Calculated properties

| Compound | Space group | System | Method | Remark | Result | lab value |
|---|---|---|---|---|---|---|
| trigonal EuGaTeO6 | #163 | - | r2SCAN meta-GGA | - | me* in the ab plane 14 m0; effective electron mass in the c direction 11 m0 | - |
| GaAlSb2 | P-4m2 | - | r2SCAN+rVV10 | - | gravimetric heat capacity at constant volume (298 K) 0.273 J g⁻¹ K⁻¹ | - |
| KSrCrF6 | P-31c | - | r2SCAN+U | - | conduction-band effective mass 26.00 m0 | - |
| monoclinic Y2Ga2AlBAs6 | #5 | - | r2SCAN meta-GGA | - | mh* (harmonic average over directions) 2.347 m0; maximum zone-centre vibrational frequency of the computational cell 482.6 cm-1 | - |
| trigonal GdCrTeO6 | #163 | - | r2SCAN+U | - | size of the spin moment per gadolinium atom with spin-orbit interaction included 6.84 μB; size of the spin moment per chromium atom with spin-orbit interaction included 2.42 μB | - |
| triclinic SrCuMg(PO4)2 | #2 | - | r2SCAN meta-GGA | - | stiffness coefficient c24 -11.7 GPa; stiffness coefficient c25 4.7 GPa; stiffness coefficient c26 12.8 GPa; stiffness coefficient c34 -0.5 GPa; stiffness coefficient c35 16.6 GPa; stiffness coefficient c36 2.9 GPa | - |
| tetragonal Ti-Mo-Ir compound Ti4MoIr5 | #123 | (110) slab, film thickness 6.1 Å | PET-OMAD-S (machine-learned potential) | - | surface energy 2.60 J/m2 | - |
| tetragonal tantalum phosphide Ta3P | #86 | (110) slab, Ta termination above 2 Ta | r2SCAN meta-GGA | - | surface energy 2.23 J/m2 | - |
| amorphous As-Te-S-Se (26 at.% Te, 24 at.% S and 20 at.% Se, balance As) | - | - | r2SCAN+rVV10 | a learned potential made the glass | electronic dielectric constant 10.3; static dielectric constant ε0 18.7 | - |
| chalcopyrite CuGaS2 | - | - | r2SCAN shifted to the HSE06 gap | - | no(589 nm) 2.81; n (E ∥ c, λ = 589 nm) 2.83 | refractive index 2.493 (single crystal, in the basal plane, long-wavelength electronic limit n_inf, extrapolated), refractive index 2.4201 (single crystal, at 10600 nm, along c) |
| rhombohedral Ba2NF | #166 | - | r2SCAN meta-GGA | without LO-TO splitting | top zone-centre optical mode 391 cm-1 | - |
| orthorhombic YOF | #62 | electron trapped by its own lattice distortion | r2SCAN meta-GGA | - | trapping energy 0.69 eV; trap level below the conduction band edge 2.12 eV; distortion energy E_dist 1.43 eV; hopping energy barrier E_hop 0.32 eV | - |
| GaAl2As3 | C222 | - | GFN1-xTB (tight binding) | - | K0 63 GPa | - |
| orthoenstatite-type MgGeO3 | - | - | DFT (PBEsol) | - | volume 11.3 Å^3/atom | MgGeO3 (C2/c): volume 10.88 Å³/atom (293 K, diffraction) |
| monoclinic MgAl(HPO4)(PO4)·2H2O | #4 | - | r2SCAN meta-GGA | without LO-TO splitting | top zone-centre optical mode 3754 cm-1 | - |
| LaAl2 | P63/mmc | - | r2SCAN meta-GGA | - | N(EF) 0.74 per eV per atom | - |